* tetragonal zirconium tantalum germanide Zr2TaGe2 (space group P4/mbm): r2SCAN Bader partial charge averaged over Zr sites 1.37 e, Bader partial charge averaged over Ta sites 0.22 e, Bader partial charge averaged over Ge sites -1.48 e
* Hf4Ti2C3S3 (space group C2/c): r2SCAN DOS at the Fermi level 0.19 per eV per atom
* tetragonal strontium bismuth sulfide Sr3BiS4 (space group I4/mmm): r²SCAN+rVV10 DOS at the Fermi level 0.12 per eV per atom
* tetragonal Ra2IBrF2 (space group P4mm): r²SCAN+rVV10 energy above the convex hull 11 meV atom⁻¹, crystal binding energy relative to isolated atoms 4.62 eV/atom, density ρ 6.65 g/cm³, spin-orbit-corrected formation energy per atom -3.269 eV/atom
* orthorhombic cesium vanadium telluride Cs2VTe3 (space group Cmcm): r²SCAN+rVV10 shifted to the HSE06 gap theoretical absorption onset relative to the band gap 0.22 eV, direct absorption edge (α = 10 μm⁻¹) 1.32 eV, direct-transition absorption coefficient α(589 nm) 19 per μm, ideal PCE at 0.5 μm absorber thickness (direct transitions only) 20.7 %
* monoclinic sodium bismuth oxide Na3BiO4 (space group P2/c): HSE06 theoretical direct band gap 2.73 eV [experiment: band gap = 2.61 eV (monoclinic, powder)]
* melt-quenched amorphous Hf0.85Mg0.1La0.05O1.875: r²SCAN+rVV10 (remark: a learned potential made the glass) constant-volume specific heat (harmonic approximation, 100 K) 0.120 kJ/(kg K), constant-volume specific heat (harmonic approximation, 150 K) 0.179 kJ/(kg K), constant-volume specific heat (harmonic approximation, 200 K) 0.226 kJ/(kg K), constant-volume specific heat (harmonic approximation, 250 K) 0.260 kJ/(kg K), constant-volume specific heat (harmonic approximation, 300 K) 0.286 kJ/(kg K), constant-volume specific heat (harmonic approximation, 400 K) 0.318 kJ/(kg K)
* orthorhombic Sr-La-Ga compound SrLaGa3 (space group Cmcm): r²SCAN with the coupling to phonons linear specific heat coefficient γel (r2SCAN, incl. any SOC correction) 9.42 mJ/(mol K²)